{"compound": "2H-niobium(IV) selenide", "experiment": "Sommerfeld coefficient 20.49 mJ/(mol K²), band gap 0 eV (a metal, no gap)", "method": "r²SCAN+DMFT on the frontier bands at 600 K, paramagnetic", "effective mass enhancement m*/mb (DFT+DMFT, frontier-band model)": 1.1, "frontier-band DFT+DMFT Sommerfeld constant per formula unit [mJ/(mol K²)]": 7.7, "paramagnetic gap from DMFT on the frontier bands [eV]": 0.0, "screened local moment along a single axis in paramagnetic frontier-band DMFT [Bohr magnetons]": 0.3}